Computed values

Crystal; Symmetry; System; experiment; Method; Remark; Volume [Å³ per atom]
orthorhombic ordered RbKCdSn0.5Si0.5; Amm2; -; -; DFT-PBEsol; -; 36.1
InGaBi2S2; Cm; -; -; DFT (LDA); -; 26.9
Hf3AuN; Pm-3m; -1% biaxial strain in the (110) plane; -; rVV10; -; 17.3
monoclinic AuInGeSe2S2; C2; +1.6% uniaxial deformation along [100]; -; PET-OMat-S (machine-learned potential); -; 25.8
rhombohedral Tl2SbBi; R3m; -; -; DFT-PBEsol; -; 38.5
Fe3Al2Ga; P-3m1; -; -; DFT (r2SCAN); doubtful; 12.6
CaMg6Ni6; Immm; -; -; DFT (r2SCAN); -; 15.4
orthorhombic HfMoGe; Pnma; +4.5% (100) biaxial strain; -; SevenNet-l3i5 (machine-learned potential); -; 17.9
rhombohedral La2CuRhO6; R-3; -; -; DFT (r2SCAN); -; 12.1
Co(AsF6)2; P-1; -; -; r2SCAN+U+rVV10; -; 11.8
Ni8GeAs2; C2/m; -; -; DFT (r2SCAN); -; 11.6
orthorhombic Ti3NbMn4; Pmmm; -; -; DFT-PBEsol; -; 13.0
orthorhombic Sc4CuS2; Cmcm; -; -; DFT (r2SCAN); -; 19.1
tetragonal Mg7NiO8; P4/mmm; -; -; r2SCAN+U; -; 9.3
orthorhombic Ni4Si; Cmmm; -; -; DFT-PBEsol; -; 11.4
TiFeCo6; P4/mmm; -; -; DFT (r2SCAN); -; 11.4
trigonal InMnVCl6; P312; -; -; mBEEF; -; 26.7
rhombohedral BaIn2SnO6; R3; -; -; DFT (r2SCAN); -; 14.1
monoclinic La8CoNi2Ir; P2/m; -; -; DFT (r2SCAN); -; 30.9
orthorhombic NaH6PO6; P212121; under 2.5 GPa; NaH6PO6 (P212121) at ambient pressure: volume = 9.77 Å³/atom (diffraction); SevenNet-0 (machine-learned potential); -; 9.1
monoclinic AgSn2Sb; P2/m; P2/m site ordering, fraction of unlike pairs = 67%; -; DFT-PBEsol; -; 25.7
rhombohedral Au3Si4P4H; R3m; -; -; DFT (r2SCAN); -; 20.3
tetragonal TiMo2Sb; P42/mmc; -; -; BEEF-vdW; -; 16.9
monoclinic LaCeY2N4; P2/m; -; -; DFT (r2SCAN); -; 16.1
hexagonal IrZnIn2; P63/mmc; -; -; PET-OMAD-S (machine-learned potential); -; 18.2
wolframite-type FeWO4; -; -; volume = 11.25 Å³/atom (diffraction); MACE-MPA-0 (machine-learned potential); -; 12.1
hexagonal Sc2NS; P63/mmc; -; -; DFT (r2SCAN); -; 14.3
alpha-AgGaO2; R-3m; -; AgGaO2 (Pna21): volume = 13.59 Å³/atom (293 K, diffraction); B3LYP; -; 12.4
monoclinic Co2Ir; C2/m; -; -; DFT (r2SCAN); -; 12.3
trigonal Ti3TaC2As2; P3m1; -; -; DFT (r2SCAN); -; 13.5
pyrochlore Y2Ge2O7; Fd-3m; -; Y2Ge2O7 (P41212): volume = 13.02 Å³/atom (diffraction); hybrid DFT (HSE06); -; 11.0
cubic K3CoH6; Fm-3m; -; -; DFT (r2SCAN); -; 13.5